DySnPd2 (Fm-3m, Z = 4, diffraction) | lab-measured | unit-cell volume 303.5 Å³
YbAl3 (Pm-3m, Z = 1, powder) | lab-measured | unit-cell volume 74.3 Å³
GdInO3 (P63cm, Z = 6, 273 K, diffraction) | lab-measured | unit-cell volume 428 Å³
Li3NdBi2 (P-3m1, 6 atoms per cell, 200 K, diffraction) | lab-measured | unit-cell volume 139.6 Å³